Computed values

r²SCAN predicts that LaRu2Sb2 (I4/mmm) has a spectral reflectance R(λ) at 450 nm of 37 %, a spectral reflectance R(λ) at 550 nm of 46 %, a spectral reflectance R(λ) at 633 nm of 45 % and a spectral reflectance R(λ) at 650 nm of 46 %.
r²SCAN predicts that the (0001) facet of Al5Rh2 (P63/mmc) (outermost layer Al, subsurface 3 Al) has a work function φ of 4.1 eV.
PBEsol gives CsCl-type GaIr a formation enthalpy of -0.4 eV per atom. Measurements on it find a formation enthalpy of -86.6 kJ/mol, or -0.4488 eV/atom (298 K, direct synthesis calorimetry).
r²SCAN gives Ga2MnTi6 (P-62m) (remark: metallic, and in good metals electrons carry most of the heat) a ratio of bulk modulus to shear modulus of 1.71, a speed of longitudinal sound waves of 5.65 km/s, a S-wave velocity VS of 3.24 km/s, a mean sound speed of 3.59 km/s, a Debye temperature of 423 K and an amorphous limit of the lattice thermal conductivity of 1.1 W/(m K).
DD-RSH-CAM predicts that β-Ga2Se3 (Cc) has a calculated band-gap energy of 2.4 eV. Experimentally, Ga2Se3 (Cc) has a band gap of 1.98 eV (β, 300 K, electrical).
r2SCAN+rVV10 predicts that C13H21BrMgO (P-1) has an electron effective mass of 4.80 m_e.
PBEsol predicts that TaTiZn4 (P4/mmm) (on the lattice of TiVZn4) has a N(E) within ~0.2 eV of EF of 0.474 states/eV per atom, a direction-averaged Drude plasma frequency of 5.470 eV, a bare in-plane plasma frequency ωp,ab of 6.090 eV, an ωp ∥ c of 3.947 eV, a (ρλ)_avg over directions of 10.63 10⁻¹⁶ Ω m² and a (ρλ)_ab of 8.573 10⁻¹⁶ Ω m².
r2SCAN+rVV10 predicts that I2NpSe2 (C2/m) has a crystal binding energy relative to isolated atoms of 3.71 eV per atom, a mass density of 6.00 g/cm^3 and an E_form (SOC) of -1.042 eV per atom.
r²SCAN gives Ir2La2TiZr (Ibam) (remark: metallic, and in good metals electrons carry most of the heat) a ratio of bulk modulus to shear modulus of 4.49, a speed of longitudinal sound waves of 3.65 km/s, a S-wave velocity VS of 1.51 km/s, a mean sound speed of 1.71 km/s, a Debye temperature of 178 K and an amorphous limit of the lattice thermal conductivity of 0.45 W/(m K).
r2SCAN with HSE06 band edges gives Cl on F's site in LiBeN2H5F4 (Pna21) (site 4a at 0.2 0.89 0.8) a zero-phonon line for electron capture in charge state +1 of 5.27 eV, a lattice relaxation energy for electron capture by the +1 charge state of 2.85 eV, an average phonon energy ⟨ħω⟩ for electron trapping at a defect of charge +1 of 99 meV, a classical CC-diagram barrier to nonradiative electron trapping by a defect of charge +1 of 0.51 eV, a peak photon energy emitted if electron capture by the +1 charge state is radiative of 2.42 eV and an emission FWHM at room temperature for electron capture in charge state +1 of 1.28 eV.
r²SCAN predicts that MoZn5 (Cmmm) has a volume of 14 Å³ per atom.
r²SCAN gives COZr4 (Pnc2) a volume of 16 Å³ per atom.
r²SCAN gives Hf2PtZn (Amm2) an electric field gradient Vzz at Zn of 4.97 ×10²¹ V/m², an asymmetry parameter η of the Zn EFG tensor of 0.21, a Zn quadrupolar coupling magnitude of 14.7 MHz and a highest Zn NQR frequency of 4.36 MHz.
SevenNet-0 (machine-learned potential) gives Pt3Ru2 (R-3m) a K0 of 249 GPa.
r²SCAN predicts that P3Sc8SeTe4 (R-3m) has an ε″ (interband, 3 eV) of 7.2 and an ε″ (interband, 5 eV) of 9.0.
r2SCAN with HSE06 band edges gives a N interstitial (N_i) in magnesium boron nitride (Mg3BN3) (P4/mmm) a number of unpaired spins in charge state -2 of 1 and a number of unpaired spins in charge state -3 of 0.00.